DFT results

Heusler Ni2MnSb (Fm-3m) by PET-OMat-S (machine-learned potential) => volume per atom 14 Å³ per atom [observed: volume 13.50 Å³/atom (diffraction)]
Li2CaTiO4 (I-42m) by r²SCAN => volume per atom 11 Å³ per atom
Rb2AgPS4 (P-1) by r2SCAN+rVV10 => volume per atom 27 Å³ per atom
La4NiSe3 (P2/c) by r2SCAN+rVV10 => volume per atom 28 Å³ per atom
YSc2Al2 (P4/mbm) by r²SCAN => volume per atom 23 Å³ per atom
BaRuO4 (P21/c) by r²SCAN => volume per atom 17 Å³ per atom
BaPdSb (P63/mmc) by r2SCAN+rVV10 => volume per atom 30 Å³ per atom
triiron aluminide (Pm-3n) by LDA => volume per atom 11 Å³ per atom
YCu4O8 (P-1) by r²SCAN => volume per atom 12 Å³ per atom
YIrGe (Pnma) by r²SCAN => volume per atom 19 Å³ per atom
Sr0.1Ba0.9WO4 (I41/a), random mixed crystal by r²SCAN => volume per atom 17 Å³ per atom
Ba3PtSn3 (C2/m) by r²SCAN => volume per atom 35 Å³ per atom
SrCaZnAs2 (Cmc21) by r2SCAN+rVV10 => volume per atom 25 Å³ per atom
Ti2TaNb3 (Cmmm) by PBEsol => volume per atom 17 Å³ per atom
SrBiPuO6 (P-31c) by r2SCAN+U => volume per atom 17 Å³ per atom
Y6SnGe2Se3 (C2/m) by r2SCAN+rVV10 => volume per atom 26 Å³ per atom
LuHBr2 (P63/mmc) by rVV10 => volume per atom 21 Å³ per atom
MgVBr6 (R-3), -1.5% biaxial strain in the (0001) plane by MACE-MPA-0 (machine-learned potential) => volume per atom 27 Å³ per atom
Magnéli phase V6O11 by r2SCAN+U+rVV10 => volume per atom 10 Å³ per atom [observed: volume 10.00 Å³/atom (diffraction)]
Ba2Ti4O9F2 (C2/m) by r²SCAN => volume per atom 13 Å³ per atom
ScCr2C2 (Fddd) by r²SCAN => volume per atom 11 Å³ per atom
InGa5BAs7 (R3m) by HISS => volume per atom 22 Å³ per atom
SrMgIn2Al (I-4m2) by PET-OMAD-S (machine-learned potential) => volume per atom 26 Å³ per atom
LaLuP2 (P4/mmm) by r2SCAN-L => volume per atom 25 Å³ per atom
SnGeO4 (I-4m2) by PBEsol+D3(BJ) => volume per atom 12 Å³ per atom
vacancy-ordered double perovskite cesium hexabromostannate by r2SCAN+rVV10 => volume per atom 35 Å³ per atom
C18H54B2P2Si4 (P-1) by r2SCAN+rVV10 => volume per atom 9 Å³ per atom
LaScHfO5 (Pnma) by r²SCAN => volume per atom 13 Å³ per atom
Zr3PtSe8 (P-3m1), at 6 GPa by r2SCAN+D3(BJ) => volume per atom 22 Å³ per atom
inverse perovskite Ba3PbO by PBEsol+D3 => volume per atom 31 Å³ per atom [observed: volume 32.54 Å³/atom (diffraction)]
B20 PtAl (P213), +2.4% uniaxial strain along [111] by TPSS => volume per atom 15 Å³ per atom
Hf2N2Se (P-3m1) by r²SCAN => volume per atom 15 Å³ per atom